compound; space group; system; theory; remark; result; measured
orthorhombic Ba3PSb; Pmmn; -; TASK; -; computed lowest direct bandgap 1.621 eV; -
orthorhombic ordered Sr0.75Ca0.25O; Cmmm; Sr vacancy defect, site 2a at 0 0 0; r2SCAN with HSE06 band edges; further charges may be stable; PL FWHM (300 K, electron capture, initial charge -1) 0.53 eV; -
C16H16N2O4S; P21; -; r2SCAN+rVV10 shifted to the HSE06 gap; -; "static index of refraction (electronic only) 1.81; high-frequency dielectric constant 3.29; index of refraction n for 589 nm light 1.89; long-wavelength Δn 0.204; birefringence (λ = 589 nm) 0.251; Abbe coefficient 9.9"; -
F-43m Li2AgSb(110) on P-3m1 ZrS2(0001); -; -; r2SCAN+rVV10; -; "work of interfacial separation 0.741 J m⁻²; shortest interatomic distance across the interface 2.39 Å; interface dipole Δ -1.19 eV"; -
rhombohedral V2CTe2; R-3m; -; r2SCAN+rVV10; -; N(EF) including spin-orbit coupling 0.40 per eV per atom; -
largely disordered AuCr/a-HfO2 interface, with 2 interfacial O atoms per nm²; -; -; r2SCAN with HSE06 band edges; "a learned potential made the glass; doubtful"; p-SBH 3.377 eV; -
cubic Fr2ZnFe(CN)6; Fm-3m; -; DFT-HSE06; -; computed band-gap energy 5.72 eV; -
alpha-arsenic tritelluride; -; -1% biaxial strain in the (001) plane; HSE06+D3; -; "longest Te–neighbour distance in the first coordination sphere 3.270 Å; εzz (z normal to the (001) plane) 0.674 %"; -
LaAgSeTe; R-3m; -; mBEEF; -; computed band-gap energy 1.75 eV; -
Mn6Ni16Si7; Fm-3m; -; DFT-r2SCAN; -; "mean phonon frequency ⟨ω⟩ for Mn atoms 159 cm-1; mean phonon frequency ⟨ω⟩ for Ni atoms 212 cm-1; mean phonon frequency ⟨ω⟩ for Si atoms 333 cm-1"; -
monoclinic InRhO3; P2_1/c; -; DFT-r2SCAN; -; computed band-gap energy 1.46 eV; -
tetragonal strontium magnesium tungstate; -; O vacancy defect, site 8h at 0.22 0.29 0; DD-RSH-CAM; further charges may be stable; "ε(+/2+) − Ev 4.40 eV; Ec − ε(+/2+) 1.35 eV; ε(0/+) − Ev 4.68 eV"; -
tetragonal BaPd2GeAs; I4/mmm; -; DFT-r2SCAN; -; maximum ρλ over the transport axes 44.4 ×10⁻¹⁶ Ω m²; -
C10H14CuO4; P21/c; -; r2SCAN+rVV10 shifted to the HSE06 gap; -; "principal refractive index at 589 nm (axis inclined 8° to c) 1.63; refractive index for 589 nm light polarised parallel to the b-axis 1.74; refractive index at 589 nm nearly normal to the bc plane 1.85"; -
Y3MgAlS7; P63; -; DFT-r2SCAN; -; "maximum phonon frequency 499 cm-1; highest Γ-point LO phonon wavenumber 499 cm-1; average phonon frequency 225 cm-1; Debye temp. (from avg. phonon frequency) 432 K; largest frequency gap in the phonon band structure 64 cm-1; zero-point energy 41.9 meV/atom"; -
monoclinic Y6CO5; C2/m; -; DFT-r2SCAN; -; "Vzz(C) -0.07 ×10²¹ V/m²; EFG asymmetry parameter η at the C site 0.43"; -
W7MoSe16; P-6m2; electrons; HSE06+SOC; -; "Seebeck coefficient (1e+18 cm⁻³ doping, 600 K) -662 uV/K; Seebeck coefficient (1e+19 cm⁻³ doping, 600 K) -465 uV/K; Seebeck coefficient (1e+20 cm⁻³ doping, 600 K) -271 uV/K; Seebeck coefficient (1e+21 cm⁻³ doping, 600 K) -110 uV/K"; -
monoclinic ordered Hg0.5Cd0.5Te; Cm; -; r2SCAN+rVV10; -; "slope of Eg versus pressure 62.3 meV/GPa; computed hydrostatic deformation potential of the gap (dE_g/dlnV) -2.65 eV; computed dE_g^dir/d ln V -2.65 eV; inverse volume compressibility 42.6 GPa"; -
orthorhombic LaTiAgN; Cmcm; -; PBEsol+DMFT; -; "largest long-lived d-shell local moment in the paramagnetic state 0.087 μB; max. d-shell μ_inst 1.500 μB; mass enhancement factor 1.074"; -
trigonal HfTa3C2As2; P3m1; -; DFT-r2SCAN; -; bulk elastic modulus 220 GPa; -
cubic magnesium oxide; Fm-3m; F incorporated on the O sublattice paired with an interstitial H atom; DFT-HSE06; -; "Eb (p-type limit, EF = Ev, energy cost of separating the pair) -0.38 eV; Eb (EF = Ev + Eg/2, energy cost of separating the pair) -0.38 eV; Eb (n-type limit, EF = Ec, energy cost of separating the pair) 1.90 eV; Eb (neutral defects, energy cost of separating the pair) 4.27 eV"; -
ScSbTe3; R3m; -; HSE06+D3; -; computed band-gap energy 0.42 eV; -
Ga3AlP2Sb2; R3m; +2.4% uniaxial strain along [11-20], other dimensions held; DFT-PBEsol; without LO-TO splitting; maximum zone-center phonon frequency (no LO-TO splitting) 419 cm-1; -
CaIrSn5; P4/mmm; -; DFT-r2SCAN; -; "lightness (L*) 82; CIELAB red-green coordinate a* 1; CIELAB b* -2; CIELAB chroma C* 2"; -
monoclinic EuRuSi2; P2_1/m; (100) facet; DFT-r2SCAN; -; WF 2.74 eV; -
cubic MoGaF6; Fm-3m; -; MACE-MPA-0 (machine-learned potential); -; bulk elastic modulus 99 GPa; -
hexagonal KSrBO3; P6_3/mmc; -; DFT-r2SCAN; -; "magnitude of e²qQ/h at the Sr site 35.5 MHz; highest NQR transition frequency for Sr 5.92 MHz; Vzz(B) 2.71 ×10²¹ V/m²; EFG asymmetry parameter η at the B site 0.00; magnitude of e²qQ/h at the B site 2.66 MHz; highest NQR transition frequency for B 1.33 MHz"; -
cassiterite (tin dioxide); -; Li incorporated on the Sn sublattice; DFT-HSE06; further charges may be stable; "ZPL position for hole capture by a center of charge -2 1.62 eV; relaxation energy E_rel (hole capture, initial charge -2) 0.85 eV; mean phonon energy ħω for hole capture at q = -2 39 meV; Huang–Rhys factor S (lower bound, hole capture, q = -2) 21.8; classical barrier for nonradiative hole capture in charge state -2 0.17 eV; emission maximum assuming radiative hole capture by a center of charge -2 0.77 eV"; -
orthorhombic chromium molybdate; -; -; r2SCAN+U; -; "shear modulus 34.1 GPa; elastic modulus 80.6 GPa; Poisson ratio 0.18; calculated density 3.55 g cm⁻³; inverse volume compressibility 39.4 GPa; universal anisotropy index (5G_V/GR + KV/KR − 6) 0.81"; Cr2Mo3O12 (monoclinic P2_1/a (alpha), P21/c): bulk modulus = 28.7 GPa (high-pressure synchrotron powder XRD)
orthorhombic BeNiCr2O5; Pbam; -; DFT-r2SCAN; -; ΔHf -2.24 eV per atom; -
rhombohedral titanium diselenide; R-3m; -; r2SCAN+rVV10; -; "ωp 1.82 eV; rms band velocity at the Fermi level 3.92 ×10⁵ m/s; product of resistivity and mean free path 66.4 ×10⁻¹⁶ Ω m²; plasma frequency along the direction where it is lowest 0.62 eV; largest principal value of ωp 2.18 eV; ρλ product along the best axis 48.1 ×10⁻¹⁶ Ω m²"; TiSe2 (P-3m1): plasma energy = 0.992 eV (single crystal, in the basal plane, 300 K, Drude-Lorentz fit to infrared reflectance)
orthorhombic Sc4CSe2; Cmmm; -; DFT-r2SCAN; metallic, and in good metals electrons carry most of the heat; "bulk/shear modulus ratio 1.37; speed of longitudinal sound waves 5.83 km s⁻¹; shear wave velocity 3.55 km s⁻¹; Debye velocity 3.92 km s⁻¹; Debye temperature 425 K; κL,min 0.95 W m⁻¹ K⁻¹"; -